DFT results

crystal & space group & case & theory & result & experiment \\
\hline
K2BaP6 & P6/mmm & - & HSE06 hybrid DFT & computed band gap 1.42 eV & - \\
Hf2BCl2 & R-3m & - & r2SCAN+rVV10 & exfoliation energy 17.0 meV/Å² & - \\
ordered In0.5Al0.5N & P3m1 & +1.6% biaxial strain parallel to (0001), zero out-of-plane strain & HSE06@PBE & computed band gap 1.98 eV & In0.5Al0.5N (alloy, wurtzite, P63mc): optical gap = 2.56 eV (film, sputtered on sapphire, degenerate n-type 10^20-10^21 cm-3, Burstein-Moss shifted) \\
Li3Pt3H4 & P2/m & - & r2SCAN meta-GGA & density 10.93 g/cm³; energy above competing phases 30 meV/atom; cohesive energy 3.57 eV/atom; states at Fermi level 0.15 per eV per atom & - \\
HfSeS & I4/m & (100) surface & r2SCAN+rVV10 & surface ionization energy 6.46 eV & - \\
B3 zinc oxide & - & under biaxial strain of +1.2% in the (001) plane & PET-OMat-S+D3(BJ) (machine-learned potential) & volume 12.2 Å³/atom & unstrained ZnO (P63mc): volume = 11.80 Å³/atom (diffraction) \\
brucite MgH2O2 & P-3m1 & sheet, 2 layers & PBE+D3(BJ) & cleavage energy 0.62 J/m2 & - \\
Ba2CaIrO6 & Fm-3m & - & r2SCAN meta-GGA & density 6.83 g/cm³; energy above competing phases -96 meV/atom; cohesive energy 5.43 eV/atom & - \\